1. trirutile Bi₂MgO₆: HSE06 hybrid DFT theoretical least direct gap 1.04 eV, theoretical band gap with spin-orbit coupling 1.09 eV [measured: optical gap = 1.61 eV (diffuse reflectance), optical gap = 1.8 eV (diffuse reflectance)]
2. CuCdAlTe₃ [C222₁, no. 20]: HSE06 hybrid DFT theoretical least direct gap 1.89 eV, theoretical band gap with spin-orbit coupling 1.66 eV, density 5.40 g/cm³, energy above competing phases 14 meV/atom
3. Pb2CuPuO8 [C2/m]: r²SCAN+U theoretical least direct gap 0.96 eV, theoretical band gap with spin-orbit coupling 0.85 eV
4. ZnBe₂Se₃ [Cc, no. 9]: GW (G₀W₀@r²SCAN) theoretical least direct gap 4.42 eV, quasiparticle weight at valence top 0.80, quasiparticle weight at conduction bottom 0.82, theoretical band gap with spin-orbit coupling 4.03 eV, theoretical least direct gap with spin-orbit coupling 4.42 eV
5. Ag2CuBr2Cl [Cmc21]: HSE06 hybrid DFT theoretical least direct gap 1.99 eV, theoretical band gap with spin-orbit coupling 1.79 eV
6. PbS2 [P-3m1]: HSE06 hybrid DFT theoretical least direct gap 0.98 eV
7. Ba₃As₂P₄O₁₆ [C2/c, no. 15]: HSE06 hybrid DFT theoretical least direct gap 6.17 eV, theoretical band gap with spin-orbit coupling 6.16 eV
8. LaCrSe₃ [Pnma, no. 62]: HSE06 hybrid DFT theoretical least direct gap 0.60 eV
9. CuCoTeO₆ [Pc, no. 7]: HSE06 hybrid DFT theoretical least direct gap 2.17 eV, theoretical band gap with spin-orbit coupling 2.01 eV
10. wurtzite-derived ZnTiN₂: r2SCAN meta-GGA theoretical least direct gap 3.06 eV
11. K₃SmAs₂S₈ [C2/c, no. 15]: r²SCAN+rVV10 (remark: 4f levels left out) theoretical least direct gap 2.13 eV [measured: band gap = 2.2 eV (UV/vis/NIR spectroscopy)]
12. BaYCuTe₃ [P2₁/m, no. 11]: HSE06 hybrid DFT theoretical least direct gap 1.03 eV, theoretical band gap with spin-orbit coupling 0.87 eV, theoretical least direct gap with spin-orbit coupling 0.87 eV
13. defect chalcopyrite CdIn2Te4 [I-4]: r2SCAN meta-GGA theoretical least direct gap 1.32 eV [measured: smallest direct gap = 1.25 eV]
14. Sc₂Se₃ [Fddd, no. 70]: HSE06 hybrid DFT theoretical least direct gap 1.47 eV [measured: band gap = 2.13 eV]
15. Ra₃SrBi₂O₉ [P3̄m1, no. 164]: HSE06 hybrid DFT theoretical least direct gap 1.32 eV, theoretical band gap with spin-orbit coupling 1.25 eV, theoretical least direct gap with spin-orbit coupling 1.25 eV
16. SnNb₂O₆ [C2/c, no. 15], on the r2SCAN structure: PBE0 theoretical least direct gap 3.34 eV
17. K₂LiCrCl₆ [P3̄m1, no. 164]: HSE06 hybrid DFT theoretical least direct gap 4.18 eV
18. Ra₂BiI [R3̄m, no. 166]: r²SCAN+rVV10 theoretical least direct gap 1.21 eV, theoretical band gap with spin-orbit coupling 0.76 eV
19. Ac₂GeBr₂ [P3̄m1, no. 164]: HSE06 hybrid DFT theoretical least direct gap 0.93 eV, theoretical band gap with spin-orbit coupling 0.83 eV, theoretical least direct gap with spin-orbit coupling 0.86 eV
20. Cs₃TlCe₂Se₆ [C2/m, no. 12]: HSE06 hybrid DFT theoretical least direct gap 1.22 eV, theoretical band gap with spin-orbit coupling 1.08 eV, theoretical least direct gap with spin-orbit coupling 1.08 eV
21. C₄H₁₀BrNO [P2₁/c, no. 14]: HSE06 hybrid DFT theoretical least direct gap 6.19 eV, theoretical band gap with spin-orbit coupling 6.12 eV
22. NbMo₂O₆ [P4₂nm, no. 102]: HSE06 hybrid DFT theoretical least direct gap 1.25 eV
23. rutile MgF₂ [P4₂/mnm, no. 136]: GW (G₀W₀@r²SCAN) theoretical least direct gap 12.57 eV, quasiparticle weight at valence top 0.83, quasiparticle weight at conduction bottom 0.90 [measured: band gap = 12.0 eV]
24. Zr(SeO4)2 [Pnma]: HSE06 hybrid DFT theoretical least direct gap 4.88 eV, theoretical band gap with spin-orbit coupling 4.88 eV